Q: What does r²SCAN+D4 give for Bi4O4Se3 [I4mm]?
A: The formation enthalpy is -0.6 eV/atom.

Q: What does DFT-PBEsol give for MoAl2 [Cmcm]?
A: The formation enthalpy is -0.3 eV/atom.

Task: estimate the DFT-r2SCAN result for MnNi4Zn [P-1].
Answer: formation enthalpy -0.1 eV/atom

Q: What does DFT-PBEsol give for the cadmium platinum silicide Cd2Pt3Si [R-3m]?
A: The formation enthalpy is -0.5 eV/atom.

Task: estimate the DFT-r2SCAN result for intermetallic Y3Ag2Al7 [R-3m].
Answer: formation enthalpy -0.5 eV/atom

Q: What does DFT-r2SCAN give for the vanadium phosphide V2P [Pnnm]?
A: The formation enthalpy is -0.9 eV/atom.

Q: What does DFT-r2SCAN give for Hf2Pd2Zn3 [C2/m]?
A: The formation enthalpy is -0.5 eV/atom.

Task: estimate the DFT-r2SCAN result for the magnesium cobalt silicide MgCo2Si [P4/mmm].
Answer: formation enthalpy -0.2 eV/atom

Task: estimate the r²SCAN+rVV10 result for wurtsalt ZnZrN2 [P3m1].
Answer: formation enthalpy -1.2 eV/atom

Task: estimate the r²SCAN+rVV10 result for YZr2Te3 [I4/mmm].
Answer: formation enthalpy -1.0 eV/atom

Task: estimate the PET-OMat-S (machine-learned potential) result for intermetallic MoTaNb2W4 [C2/m].
Answer: formation enthalpy -0.1 eV/atom

Q: What does r²SCAN+rVV10 give for NiSe2 [P-3m1]?
A: The formation enthalpy is -0.3 eV/atom.
Measurements on NiSe2 (Pa-3) find a formation enthalpy of -109 kJ/mol, or -0.376 eV per atom (at 298 K).